| Compound | Space group | System | measured | Theory | Remark | Result |
|---|---|---|---|---|---|---|
| rock-salt KCl | Fm-3m | at 2 GPa | KCl (Fm-3m) at ambient pressure: Grüneisen parameter 1.46 (from thermal expansion, compressibility and heat capacity), heat capacity 51.3 J/(mol K) (298.15 K, evaluated compilation); KCl (sylvite, Fm-3m) at ambient pressure: linear thermal expansion coefficient 36 10⁻⁶/K, standard entropy 82.59 J/(mol K) (298 K) | PET-OMAD-S (machine-learned potential) | - | linear CTE α_avg (300 K) 26.26 ×10⁻⁶ K⁻¹; Grüneisen γ(300 K) 1.529; isobaric heat capacity C_p at room temperature 49.90 J/(mol K); third-law entropy at 298.15 K 77.64 J/(mol K) |
| PbSbO2I | Cmcm | element: Sb | - | r²SCAN+rVV10, harmonic | - | upper-to-lower edge frequency ratio of the lowest phonon band gap (r2SCAN, 1 if no gap) 1.04; vibrational zero-point energy at the r²SCAN level 37.9 meV per atom; phonon entropy at 298 K calculated with r2SCAN 176.0 J/(mol K); r2SCAN Sb-projected mean phonon frequency ⟨ω⟩ 155 cm⁻¹; r²SCAN average force constant of antimony 236 N/m; 1D u_rms(Sb) at 0 K (r2SCAN) 0.036 Å |
| KMgCl3 | Pnma | - | KMgCl3 (phase not stated): melting point 487 °C | PET-MAD corrected by r²SCAN+rVV10, by thermodynamic integration | - | melting temperature 831 K; enthalpy of fusion from a DFT-corrected potential 47.5 kJ/mol; volume change on melting (DFT-corrected potential) 25.3 % |
| Nd(OH)3·H2O | P21/m | - | - | a learned potential, harmonic, at constant volume, on a structure that the potential relaxed and DFT didn't | - | harmonic heat capacity at 298 K by a learned potential 133 J/(mol K) |
| cubic Laves phase HfW2 | - | - | - | DFT-PBEsol | - | frequency of the lowest Γ-point optical mode (negative values denote imaginary frequencies) 131.5 cm⁻¹; linear CTE α_avg (300 K) 4.644 ×10⁻⁶ K⁻¹; Grüneisen γ(300 K) 1.472; isobaric heat capacity C_p at room temperature 72.96 J/(mol K); third-law entropy at 298.15 K 107.07 J/(mol K) |
| CoFeSe4 | P21/c | double counting: fixed, kelvin: 600 | - | PBEsol+DMFT at 600 K with a fixed double counting | - | magnetic-ion PDOS normalized to the total DOS at the poorer DMFT gap edge (0 when the gap is absent or determined by a wide band) 0.0 %; electronic heat capacity coefficient by DMFT 25.8 mJ/(mol K²) |
| ZrN2 | I4/mcm | - | - | PBEsol, harmonic | - | upper bound over lower bound of the lowest phononic bandgap from DFT-PBEsol (taken as 1 without a gap) 1.32; ZPE (PBEsol) 83.6 meV per atom; S_vib (298 K, PBEsol) 41.1 J/(mol K) |
| c-BN | - | - | linear thermal expansion coefficient 3.5 10⁻⁶/K (zincblende, 273 to 673 K), heat capacity 16.6 J/(mol K) (cubic (β)); BN (hexagonal, P63/mmc): standard entropy 14.8 J/(mol K) (298 K) | DFT-PBEsol | - | linear CTE α_avg (300 K) 1.624 ×10⁻⁶ K⁻¹; Grüneisen γ(300 K) 0.825; isobaric heat capacity C_p at room temperature 16.208 J/(mol K); third-law entropy at 298.15 K 6.616 J/(mol K) |
| La2IClO6 | P1 | element: I | - | a learned potential, harmonic, on a structure that the potential relaxed and DFT didn't | - | upper-to-lower edge frequency ratio of the lowest phonon band gap (machine-learning potential, 1 if no gap) 1.14; ZPE (MLIP) 63.1 meV per atom; harmonic lattice entropy at 298 K from ML force field phonons 230 J/(mol K); average vibrational frequency of I from a machine-learning potential 289 cm⁻¹ |
| LiRhGe | P4/nmm | - | - | PBEsol, quasi-harmonic to first order, at constant pressure | - | isobaric heat capacity C_p at room temperature (PBEsol) 69.6 J/(mol K) |
| CsAsF6 | P3m1 | temperature: 300 | - | PET-MAD, anharmonic (SCPH), at 300 K, on a structure that the potential relaxed and DFT didn't | - | equilibrium volume at room temperature (SCPH, MLIP) 21.16 Å³ per atom; vibrational entropy at 300 K by SCPH in a learned potential 228.8 J/(mol K) |
| Cs2Li2ZrTe4 | C2/m | - | - | r²SCAN, harmonic, at constant volume | - | r²SCAN-calculated harmonic lattice heat capacity C_v at 298 K 213.3 J/(mol K) |
| RbBO2 | Fd-3m | - | RbBO2 (R-3c): standard entropy 94.3 J/(mol K) (298 K), heat capacity 74.1 J/(mol K) (298 K) | PBEsol, harmonic | - | upper bound over lower bound of the lowest phononic bandgap from DFT-PBEsol (taken as 1 without a gap) 1.18; ZPE (PBEsol) 79.3 meV per atom; S_vib (298 K, PBEsol) 72.4 J/(mol K); vibrational heat capacity at 298 K from PBEsol harmonic phonon calculations 69.6 J/(mol K) |
| CuAl2 | Cmcm | - | CuAl2 (I4/mcm): linear thermal expansion coefficient 16.1 10⁻⁶/K, heat capacity 73.56 J/(mol K) (290 to 373 K, mean over 17-100 C) | DFT-PBEsol | - | frequency of the lowest Γ-point optical mode (negative values denote imaginary frequencies) 92.90 cm⁻¹; linear CTE α_avg (300 K) 20.19 ×10⁻⁶ K⁻¹; Grüneisen γ(300 K) 2.380; isobaric heat capacity C_p at room temperature 72.57 J/(mol K); third-law entropy at 298.15 K 95.13 J/(mol K) |
| PrRuC2 | Amm2 | - | - | PET-OMat, quasi-harmonic to first order, at constant pressure (on a structure that the potential relaxed and DFT didn't) | - | constant-pressure heat capacity at room temperature from a machine-learning potential 80.0 J/(mol K) |
| TiGe2O6 | P-31m | - | - | PBEsol, harmonic | - | upper bound over lower bound of the lowest phononic bandgap from DFT-PBEsol (taken as 1 without a gap) 1; ZPE (PBEsol) 76.3 meV per atom; S_vib (298 K, PBEsol) 131.4 J/(mol K); vibrational heat capacity at 298 K from PBEsol harmonic phonon calculations 161.1 J/(mol K) |
| B1 ZrC | - | - | linear thermal expansion coefficient 6.7 10⁻⁶/K (fcc), heat capacity 38 J/(mol K), standard entropy 33 J/(mol K) (cubic) | DFT-PBE | - | linear CTE α_avg (300 K) 5.925 ×10⁻⁶ K⁻¹; Grüneisen γ(300 K) 1.628; isobaric heat capacity C_p at room temperature 38.54 J/(mol K); third-law entropy at 298.15 K 34.32 J/(mol K) |
| MgCl2 | Pa-3 | - | MgCl2 (R-3m): standard entropy 89.66 J/(mol K) (298 K), heat capacity 71.4 J/(mol K) (298 K) | r²SCAN, harmonic | - | upper-to-lower edge frequency ratio of the lowest phonon band gap (r2SCAN, 1 if no gap) 1; vibrational zero-point energy at the r²SCAN level 35.0 meV per atom; phonon entropy at 298 K calculated with r2SCAN 90.3 J/(mol K); r²SCAN-calculated harmonic lattice heat capacity C_v at 298 K 69.3 J/(mol K) |
| LuRu | Pm-3m | - | - | PET-OMAD-S (machine-learned potential) | - | linear CTE α_avg (300 K) 10.06 ×10⁻⁶ K⁻¹; Grüneisen γ(300 K) 1.752; isobaric heat capacity C_p at room temperature 49.20 J/(mol K); third-law entropy at 298.15 K 79.96 J/(mol K) |
| gamma-MoC | P-6m2 | at p = 5 GPa | MoC (phase not stated) at ambient pressure: standard entropy 8.2 cal/(mol K) (298 K) | DFT-PBEsol | - | third-law entropy at 298.15 K 25.64 J/(mol K) |
| rutile-type MgH2 | - | - | heat capacity 35.4 J/(mol K) (single crystal, 298 K) | r²SCAN, quasi-harmonic to first order, at constant pressure | - | r2SCAN isobaric heat capacity at room temperature 35.1 J/(mol K) |
| BeSiO3 | Aem2 | - | - | PBEsol, quasi-harmonic to first order, at constant pressure | - | isobaric heat capacity C_p at room temperature (PBEsol) 73.0 J/(mol K) |
| ferroelectric LiTaO3 | R3c | - | standard entropy 90 J/(mol K) (hexagonal, 298 K) | r²SCAN, harmonic | - | upper-to-lower edge frequency ratio of the lowest phonon band gap (r2SCAN, 1 if no gap) 1.05; vibrational zero-point energy at the r²SCAN level 69.5 meV per atom; phonon entropy at 298 K calculated with r2SCAN 90.0 J/(mol K) |
| In2BPSb2 | I-4m2 | - | - | PET-OMAD-S (machine-learned potential) | doubtful: differences from other cells or methods may come from unequal k-meshes, smearings or other settings | linear CTE α_avg (300 K) 4.237 ×10⁻⁶ K⁻¹; Grüneisen γ(300 K) 0.534; third-law entropy at 298.15 K 206.52 J/(mol K) |